DFT results

| formula | symmetry | case | observed | functional | remark | result |
|---|---|---|---|---|---|---|
| ordered Ga₂S₁.₅Te₁.₅ | Cm | - | - | DFT-LDA | - | D(E) averaged from about 0.2 eV below to about 0.2 eV above EF 0.194 states/eV per atom |
| Ca₂C₃ | Fdd2 | - | - | r2SCAN meta-GGA | - | theoretical band gap 1.36 eV |
| Rh4PtGa5 | P4/mmm | - | - | r2SCAN meta-GGA | - | theoretical band gap including spin-orbit coupling 0.00 eV |
| RhAg₂CuAl₄ | P3m1 | - | - | DFT (PBEsol) | - | D(E) averaged from about 0.2 eV below to about 0.2 eV above EF 0.245 states/eV per atom |
| TlIn₅S₆ | P2₁/m | - | - | r2SCAN+rVV10 | - | elastic stiffness constant C11 80.5 GPa; elastic stiffness constant C12 29.9 GPa; elastic stiffness constant C13 27.0 GPa; elastic stiffness constant C22 87.3 GPa; elastic stiffness constant C23 24.9 GPa; elastic stiffness constant C33 52.9 GPa |
| Mn₃Al | Pmmm | - | - | r2SCAN meta-GGA | - | principal component of the electric field gradient at the aluminum site -1.40 ×10²¹ V/m²; asymmetry parameter of the electric field gradient at Al 0.21; absolute value of the nuclear quadrupole coupling constant of aluminum 4.97 MHz; highest Al NQR frequency 1.48 MHz |
| TlUBr₄ | C2/c | - | - | r2SCAN+U | - | c-axis hole effective mass 0.10 m0; hole eff. mass (b direction) 8.1 m0; hole effective mass perpendicular to the bc plane 16 m0 |
| AgC₂N₃ | Pnma | uniaxially strained by -1% along [001] | - | DFT (PBEsol) | - | frequency of the lowest Γ-point optical mode (negative values denote imaginary frequencies) -34.16 cm-1; mean high-frequency relative permittivity 3.681; n_avg (long-wavelength limit, mean over directions) 1.919 |
| Rh₅ZnGa₆ | Immm | - | - | r2SCAN meta-GGA | - | DOS(EF) 0.25 per eV per atom |
| Sc₄PdAu₃ | Pmmm | - | - | r2SCAN meta-GGA | - | bare Drude plasma energy 5.55 eV; minimum Drude plasma frequency over polarization directions 5.41 eV; lowest plasmon energy ħω_pl 11.87 eV; Q_LSP (−ε′/ε″) at 633 nm 0.75; αs (opaque sample) 39 %; fraction of daylight transmitted by a 10-nm-thick film 63 % |
| HgMnF₆ | R3̄ | - | - | r2SCAN+U shifted to the HSE06 gap | - | RI at 589 nm (polarization ⊥ c) 1.77; refractive index along the c axis at 589 nm 1.79 |
| SrZnIn₂ | Cmcm | - | - | r2SCAN meta-GGA | - | width of the energy range where the principal components of Re ε differ in sign 0.00 eV; mean imaginary part of the interband dielectric function from 800 to 2500 nm 24 |
| SrMgIn | Pnma | - | - | r2SCAN meta-GGA | - | width of the energy range where the principal components of Re ε differ in sign 0.00 eV; mean imaginary part of the interband dielectric function from 800 to 2500 nm 27 |
| MgCd₅S₆ | R3 | using the MgCd₅Se₆ cell parameters | - | DFT (PBEsol) | doubtful | static k value 11.3 |
| SrZn(SeO₃)₂ | P2₁/c | - | volume 15.53 Å³/atom (293 K, diffraction) | r2SCAN meta-GGA | - | atomic volume 15.7 Å³/atom |
| ZnMnF₆ | P3̄1c | at T = 600 K | - | r2SCAN+U | - | 3rd-order/2nd-order force ratio in percent for thermal displacements with classical statistics 24; percentage contribution of four-phonon processes to the scattering of heat-carrying phonons 18; coherences' conductivity κC as a percentage of total lattice thermal conductivity 21 |
| InN | - | In_N center, in equilibrium with the competing phases the host would decompose into | - | r2SCAN with HSE06 band edges | further charges may be stable | E_form at the VBM (q = +1) 2.33 eV; E_form at the VBM (q = 0) 3.00 eV |
| Tl₂MnTe₃O₁₂ | R3̄m | - | - | r2SCAN meta-GGA | - | in-plane (ab) electron effective mass 1.4 m0; electron effective mass along [001] 0.82 m0 |
| LiYCu2As2 | P-3m1 | - | - | r2SCAN meta-GGA | - | bare Drude plasma energy 1.58 eV; lowest plasmon energy ħω_pl 16.46 eV; αs (opaque sample) 54 %; fraction of daylight transmitted by a 10-nm-thick film 29 %; width of the energy range where the principal components of Re ε differ in sign 0.00 eV; mean imaginary part of the interband dielectric function from 800 to 2500 nm 12 |
| CaNi₂F₆ | P3̄1m | - | - | r2SCAN+U | - | absolute value of the nuclear quadrupole coupling constant of nickel 0.809 MHz; highest Ni NQR frequency 0.404 MHz; principal component of the electric field gradient at the fluorine site -6.72 ×10²¹ V/m²; asymmetry parameter of the electric field gradient at F 0.15 |
| Ti₅Ni₃ | I4/mcm | - | - | r2SCAN meta-GGA | - | bare Drude plasma energy 2.17 eV; minimum Drude plasma frequency over polarization directions 1.75 eV; lowest plasmon energy ħω_pl 11.71 eV; αs (opaque sample) 39 %; fraction of daylight transmitted by a 10-nm-thick film 20 %; width of the energy range where the principal components of Re ε differ in sign 0.00 eV |
| B6O | R-3m | at 4 GPa | - | r2SCAN meta-GGA | - | frequency of the lowest Γ-point optical mode (negative values denote imaginary frequencies) 387.2 cm-1; average lattice thermal conductivity at 300 K 268.4 W m-1 K-1; κ_lat ⊥ c at 300 K 294.8 W m-1 K-1; κL,c(300 K) 215.8 W m-1 K-1; average lattice thermal conductivity of the isotopically pure crystal at 300 K 310.0 W m-1 K-1 |
| V₂AlB₆(112̄1) surface | P6/mmm | - | - | r2SCAN meta-GGA | - | electron work function 4.73 eV |
| Li₂TlGaO₄ | I4̄2m | - | - | r2SCAN meta-GGA | - | E_form -1.73 eV atom⁻¹ |